Compound  Symmetry  Case  Method  Volume [Å³/atom]  observed
Sr2SiS4  P21/m, No. 11  -  r²SCAN  24.6  -
Cd2ZnSe3  Cm  -  Stillinger-Weber (force field)  25.9  -
Ir9Zn5GaSi3  P4mm  -  r²SCAN  13.3  -
C10H11BrO2  P21, No. 4  -  r²SCAN+rVV10  9.4  volume 9.82 Å³/atom (100 K, diffraction)
AlGa3Se4  P63mc, No. 186  -  r²SCAN+D4  24.8  -
SnAlPt2  P21/m, No. 11  -  r²SCAN  18.0  -
Sc4ZrO4  I4/m  -  SevenNet-0 (machine-learned potential)  13.2  -
Cs2MnZrSe4  Fddd  -  r²SCAN+rVV10  35.9  -
Hf2Li6O7  C2/c, No. 15  -  r²SCAN  10.2  -
Bi5SnCa8  I-4, No. 82  -  r²SCAN+rVV10  31.6  -
FeEuGe3  I4mm, No. 107  -  r²SCAN  18.8  -
Co2BaGeP  I4mm, No. 107  -  r²SCAN  18.6  -
AgCsF6  R-3, No. 148  -  r²SCANh  17.5  -
TiZrCa2O6  P21/c, No. 14  -  r²SCAN  12.0  -
Mo4MnCoNiB7N7SeS7Br3Cl3  P-3, No. 147  -  r²SCAN+rVV10  16.5  -
Ni4RuCo3Si4  P-1, No. 2  +2% biaxial strain in the (100) plane  GGA-PBEsol  11.1  -
Y8Te4SeS3  R-3m, No. 166  -  r²SCAN+rVV10  25.2  -
Zn2Pt2Rh2NbTa  C222, No. 21  -  HSE  14.8  -
Pd5CoLa3Sr3As6  P31m, No. 157  -  r²SCAN  22.9  -
Al7As2Sb5  R3m, No. 160  -  GGA-PBEsol  27.3  -
Ga2SbSe  R-3m, No. 166  -  GGA-PBEsol  21.6  -
YPtNi  Imma  -  GGA-PBEsol  16.5  -
Be3Mg4S6Se  R3m, No. 160  -  GGA-PBEsol  19.2  -
In2CuAgS4  I-42m, No. 121  -  GGA-PBEsol  22.2  -